Simulation summary

DFT-r2SCAN gives Cu2ZnO4 (R3m) (temperature: 300 K) an a-axis lattice thermal conductivity of 18 W/mK, a b-direction phonon thermal conductivity kph of 18 W/mK and a lattice part of the thermal conductivity along c of 16 W/mK. DFT-r2SCAN predicts that Ba3ZnSb2O9 (P-3m1) (at 300 K) has a lattice thermal conductivity (kL) of 3.9 W/mK, a monoisotopic lattice thermal conductivity of 3.9 W/mK, a lattice thermal conductivity at a crystallite size of 100 nm of 2.9 W/mK, a thermal diffusivity due to phonons of 1.5 mm²/s, a constant-volume heat capacity of 2.50 MJ/(m³ K) and a heat-capacity-weighted mean anharmonic linewidth relative to frequency (%) of 2.4. DFT-r2SCAN predicts that Ba3Lu4O9 (R3) (temperature: 300 K) has a lattice thermal conductivity (kL) of 1.6 W/mK, a monoisotopic lattice thermal conductivity of 1.6 W/mK, a lattice thermal conductivity at a crystallite size of 100 nm of 1.4 W/mK, a thermal diffusivity due to phonons of 0.74 mm²/s, a constant-volume heat capacity of 2.20 MJ/(m³ K) and a heat-capacity-weighted mean anharmonic linewidth relative to frequency (%) of 5.5. DFT-r2SCAN predicts that Ba2TiSnO6 (Fm-3m) (temperature: 300 K) has a lattice thermal conductivity (kL) of 8.2 W/mK, a monoisotopic lattice thermal conductivity of 8.3 W/mK, a lattice thermal conductivity at a crystallite size of 100 nm of 5.4 W/mK, a thermal diffusivity due to phonons of 3.2 mm²/s, a constant-volume heat capacity of 2.53 MJ/(m³ K) and a heat-capacity-weighted mean anharmonic linewidth relative to frequency (%) of 2.1. DFT-r2SCAN predicts that BeSiAsP (Cc) (temperature: 600 K) has an a-axis lattice thermal conductivity of 30 W/mK, a b-direction phonon thermal conductivity kph of 30 W/mK and a lattice part of the thermal conductivity along c of 32 W/mK. r²SCAN+U+rVV10 predicts that RbMn2Cl5 (Cmcm) (temperature: 300 K) has a lattice thermal conductivity (kL) of 1.0 W/mK, a monoisotopic lattice thermal conductivity of 1.0 W/mK, a lattice thermal conductivity at a crystallite size of 100 nm of 0.86 W/mK, a thermal diffusivity due to phonons of 0.63 mm²/s, a constant-volume heat capacity of 1.60 MJ/(m³ K) and a heat-capacity-weighted mean anharmonic linewidth relative to frequency (%) of 7.3. r²SCAN+rVV10 gives BaSrMgTe3 (Pnma) (temperature: 600 K) an a-axis lattice thermal conductivity of 0.48 W/mK, a b-direction phonon thermal conductivity kph of 0.78 W/mK and a lattice part of the thermal conductivity along c of 0.46 W/mK. DFT-r2SCAN predicts that MgP2 (P43212) (temperature: 600 K) has an a-axis lattice thermal conductivity of 5.5 W/mK, a b-direction phonon thermal conductivity kph of 5.5 W/mK and a lattice part of the thermal conductivity along c of 3.8 W/mK. r²SCAN+U gives Hf2MoO6 (P-1) (temperature: 300 K) a lattice thermal conductivity (kL) of 19 W/mK, a monoisotopic lattice thermal conductivity of 20 W/mK, a lattice thermal conductivity at a crystallite size of 100 nm of 11 W/mK, a thermal diffusivity due to phonons of 7.0 mm²/s, a constant-volume heat capacity of 2.79 MJ/(m³ K) and a heat-capacity-weighted mean anharmonic linewidth relative to frequency (%) of 1.3. DFT-r2SCAN gives SrGa2P2 (P63/mmc) (temperature: 300 K) a lattice thermal conductivity (kL) of 11 W/mK, a monoisotopic lattice thermal conductivity of 11 W/mK, a lattice thermal conductivity at a crystallite size of 100 nm of 6.2 W/mK, a thermal diffusivity due to phonons of 6.2 mm²/s, a constant-volume heat capacity of 1.70 MJ/(m³ K) and a heat-capacity-weighted mean anharmonic linewidth relative to frequency (%) of 0.93. r²SCAN+rVV10 gives tantalum(V) oxybromide (C2/m) (temperature: 600 K) a lattice thermal conductivity (kL) of 1.6 W/mK, a monoisotopic lattice thermal conductivity of 1.6 W/mK, a lattice thermal conductivity at a crystallite size of 100 nm of 1.5 W/mK, a thermal diffusivity due to phonons of 1.0 mm²/s, a constant-volume heat capacity of 1.56 MJ/(m³ K) and a heat-capacity-weighted mean anharmonic linewidth relative to frequency (%) of 6.3. r²SCAN+U+rVV10 gives CrCl3 (C2/m) (at 600 K) an a-axis lattice thermal conductivity of 5.5 W/mK, a b-direction phonon thermal conductivity kph of 5.2 W/mK and a lattice part of the thermal conductivity along c of 1.2 W/mK. DFT-r2SCAN gives BaTb2ZnO5 (Pnma) (temperature: 300 K) a lattice thermal conductivity (kL) of 3.6 W/mK, a monoisotopic lattice thermal conductivity of 3.6 W/mK, a lattice thermal conductivity at a crystallite size of 100 nm of 2.6 W/mK, a thermal diffusivity due to phonons of 1.4 mm²/s, a constant-volume heat capacity of 2.51 MJ/(m³ K) and a heat-capacity-weighted mean anharmonic linewidth relative to frequency (%) of 3.0. In the lab, CuSbSe2 (Pnma) shows a thermal conductivity of 2 W/(m K) (polycrystal, 295 K) and a thermal conductivity of 1.49 W/(m K) (300 K). r²SCAN+rVV10 gives příbramite (CuSbSe2) (Pnma) (at 300 K) an a-axis lattice thermal conductivity of 1.6 W/mK, a b-direction phonon thermal conductivity kph of 2.4 W/mK and a lattice part of the thermal conductivity along c of 1.0 W/mK. r²SCAN+U gives spinel MnRh2O4 (temperature: 600 K) a lattice thermal conductivity (kL) of 19 W/mK, a monoisotopic lattice thermal conductivity of 19 W/mK, a lattice thermal conductivity at a crystallite size of 100 nm of 11 W/mK, a thermal diffusivity due to phonons of 5.7 mm²/s, a constant-volume heat capacity of 3.33 MJ/(m³ K) and a heat-capacity-weighted mean anharmonic linewidth relative to frequency (%) of 0.83. DFT-r2SCAN predicts that BaAl2SiS6 (P1) (at 600 K) has a lattice thermal conductivity (kL) of 0.75 W/mK, a monoisotopic lattice thermal conductivity of 0.76 W/mK, a lattice thermal conductivity at a crystallite size of 100 nm of 0.69 W/mK, a thermal diffusivity due to phonons of 0.44 mm²/s, a constant-volume heat capacity of 1.71 MJ/(m³ K) and a heat-capacity-weighted mean anharmonic linewidth relative to frequency (%) of 4.9. DFT-r2SCAN predicts that Au2O3 (Fdd2) (at 300 K) has a lattice thermal conductivity (kL) of 36 W/mK, a monoisotopic lattice thermal conductivity of 36 W/mK, a lattice thermal conductivity at a crystallite size of 100 nm of 14 W/mK, a thermal diffusivity due to phonons of 15 mm²/s, a constant-volume heat capacity of 2.39 MJ/(m³ K) and a heat-capacity-weighted mean anharmonic linewidth relative to frequency (%) of 0.63. r²SCAN+U gives CaMnP4O12 (C2/c) (at 300 K) a lattice thermal conductivity (kL) of 1.1 W/mK, a monoisotopic lattice thermal conductivity of 1.1 W/mK, a lattice thermal conductivity at a crystallite size of 100 nm of 1.1 W/mK and a constant-volume heat capacity of 1.98 MJ/(m³ K). r²SCAN+rVV10 gives ZnMnGa4Se8 (C2) (temperature: 600 K) a lattice thermal conductivity (kL) of 2.9 W/mK, a monoisotopic lattice thermal conductivity of 3.0 W/mK, a lattice thermal conductivity at a crystallite size of 100 nm of 2.0 W/mK, a thermal diffusivity due to phonons of 1.7 mm²/s, a constant-volume heat capacity of 1.69 MJ/(m³ K) and a heat-capacity-weighted mean anharmonic linewidth relative to frequency (%) of 2.0. DFT-r2SCAN gives double perovskite Ca2InTaO6 (temperature: 300 K) an a-axis lattice thermal conductivity of 5.0 W/mK, a b-direction phonon thermal conductivity kph of 4.6 W/mK and a lattice part of the thermal conductivity along c of 5.3 W/mK. r²SCAN+U predicts that FeAlF6 (R-3) (temperature: 600 K) has an a-axis lattice thermal conductivity of 3.9 W/mK, a b-direction phonon thermal conductivity kph of 3.9 W/mK and a lattice part of the thermal conductivity along c of 5.3 W/mK. DFT-r2SCAN predicts that BaGa4O7 (Pmn21) (temperature: 600 K) has an a-axis lattice thermal conductivity of 0.95 W/mK, a b-direction phonon thermal conductivity kph of 0.94 W/mK and a lattice part of the thermal conductivity along c of 1.0 W/mK. r²SCAN+rVV10 predicts that In2Ga3As3S3 (Pmm2) (temperature: 600 K) has an a-axis lattice thermal conductivity of 3.1 W/mK, a b-direction phonon thermal conductivity kph of 1.0 W/mK and a lattice part of the thermal conductivity along c of 1.5 W/mK. DFT-r2SCAN predicts that Ca2CrN3 (P-1) (temperature: 300 K) has an a-axis lattice thermal conductivity of 4.2 W/mK, a b-direction phonon thermal conductivity kph of 6.1 W/mK and a lattice part of the thermal conductivity along c of 6.5 W/mK. DFT-r2SCAN gives wurtzite-stannite Cu2MnGeSe4 (temperature: 300 K) a lattice thermal conductivity (kL) of 3.7 W/mK, a monoisotopic lattice thermal conductivity of 3.7 W/mK, a lattice thermal conductivity at a crystallite size of 100 nm of 1.9 W/mK, a thermal diffusivity due to phonons of 2.1 mm²/s, a constant-volume heat capacity of 1.76 MJ/(m³ K) and a heat-capacity-weighted mean anharmonic linewidth relative to frequency (%) of 2.6. DFT-r2SCAN predicts that Ca2ZrTiO6 (P21/c) (at 300 K) has a lattice thermal conductivity (kL) of 4.3 W/mK, a monoisotopic lattice thermal conductivity of 4.3 W/mK, a lattice thermal conductivity at a crystallite size of 100 nm of 3.5 W/mK, a thermal diffusivity due to phonons of 1.6 mm²/s, a constant-volume heat capacity of 2.73 MJ/(m³ K) and a heat-capacity-weighted mean anharmonic linewidth relative to frequency (%) of 3.0. r²SCAN+rVV10 predicts that KCuS (Pnma) (temperature: 300 K) has an a-axis lattice thermal conductivity of 1.1 W/mK, a b-direction phonon thermal conductivity kph of 2.7 W/mK and a lattice part of the thermal conductivity along c of 1.2 W/mK. DFT-r2SCAN gives CaCu2O4 (Pmna) (temperature: 300 K) a lattice thermal conductivity (kL) of 8.9 W/mK, a monoisotopic lattice thermal conductivity of 9.1 W/mK, a lattice thermal conductivity at a crystallite size of 100 nm of 6.2 W/mK, a thermal diffusivity due to phonons of 3.5 mm²/s, a constant-volume heat capacity of 2.57 MJ/(m³ K) and a heat-capacity-weighted mean anharmonic linewidth relative to frequency (%) of 1.4. DFT-r2SCAN predicts that Y3Bi5O12 (I-43m) (temperature: 300 K) has a lattice thermal conductivity (kL) of 1.2 W/mK, a monoisotopic lattice thermal conductivity of 1.2 W/mK, a lattice thermal conductivity at a crystallite size of 100 nm of 1.0 W/mK, a thermal diffusivity due to phonons of 0.60 mm²/s, a constant-volume heat capacity of 2.06 MJ/(m³ K) and a heat-capacity-weighted mean anharmonic linewidth relative to frequency (%) of 5.5. r²SCAN+rVV10 gives LaMg3Sb3 (R-3) (at 300 K) a lattice thermal conductivity (kL) of 3.5 W/mK, a monoisotopic lattice thermal conductivity of 3.5 W/mK, a lattice thermal conductivity at a crystallite size of 100 nm of 1.9 W/mK, a thermal diffusivity due to phonons of 2.7 mm²/s, a constant-volume heat capacity of 1.28 MJ/(m³ K) and a heat-capacity-weighted mean anharmonic linewidth relative to frequency (%) of 1.1. DFT-r2SCAN gives NaDyS2 (R-3m) (temperature: 300 K) an a-axis lattice thermal conductivity of 5.2 W/mK, a b-direction phonon thermal conductivity kph of 5.2 W/mK and a lattice part of the thermal conductivity along c of 2.2 W/mK. DFT-r2SCAN predicts that Mn2RhSe4 (Cm) (at 600 K) (remark: metallic, and in good metals electrons carry most of the heat; the lattice part leaves out scattering by electrons, so may be too high) has a lattice thermal conductivity (kL) of 0.97 W/mK, a monoisotopic lattice thermal conductivity of 0.97 W/mK, a lattice thermal conductivity at a crystallite size of 100 nm of 0.88 W/mK, a thermal diffusivity due to phonons of 0.47 mm²/s, a constant-volume heat capacity of 2.04 MJ/(m³ K) and a heat-capacity-weighted mean anharmonic linewidth relative to frequency (%) of 6.4.